First-principles data

Formula  Symmetry  Case  Method  Result  measured
TiC/1.8-nm HfO2/0.7-nm SiO2 with 1 cap-plane Ti, 2 oxygen-plane N and 4 contact-plane Hf atoms  -  -  Ours   (PBE)  Vth -0.112 V; effective work function 4.09 eV; interfacial separation energy 6.23 J/m2  -
WMoN2  P3m1  (11-20) surface, 8.7 Å film  GGA-PBEsol  surface energy σ 1.5 J/m2  -
barium zinc iron oxide (Ba4Zn2Fe2O9)  #5  -  r²SCAN  maximum atomic magnetic moment μ_max 3.59 Bohr magnetons; μ0M 0.00 T; energetic preference for ferromagnetism over the lowest-lying alternative ordering -231 meV per magnetic atom  -
MgCu2S2  I4/mmm  -  r²SCAN  atomic volume 16 Å3/atom  -
potassium sodium gold oxide (KNa2AuO2)  #58  -  r²SCAN  atomic volume 18 Å3/atom  volume = 18.71 Å³/atom (diffraction)
NbNiTe2  Pmna  -  r²SCAN  mass density 7.09 g/cm3; formation energy ΔEcp relative to the most competing phases -32 meV/atom; cohesion energy 4.40 eV per atom; DOS at EF 0.52 per eV per atom  -
CdBrF  R-3m  -  r2SCAN+D4  E_form -1.8 eV per atom  -
lithium barium antimonide (LiBaSb)  #194  -  r2SCAN+rVV10  net magnetic moment μ 0.0 μB per atom  -
Pb2TeS  #123  -  GGA-PBEsol  atomic volume 30 Å3/atom  -
sodium barium antimonide (NaBaSb)  #129  -  r²SCAN  atomic volume 36 Å3/atom  -
CdI2-type GeI2  P-3m1  -  r2SCAN+rVV10  calculated monolayer Eg,dir − Eg 0.35 eV; IP of the freestanding monolayer 6.02 eV; work function difference ΔΦ between the two faces of a free-standing layer 0.00 eV; calculated band gap shift of the free-standing single layer relative to the bulk 0.23 eV; 2D magnetization M2D of a freestanding layer 0 μB per nm²  -
PaTc2Si2  I4/mmm  -  r²SCAN  atomic volume 17 Å3/atom  -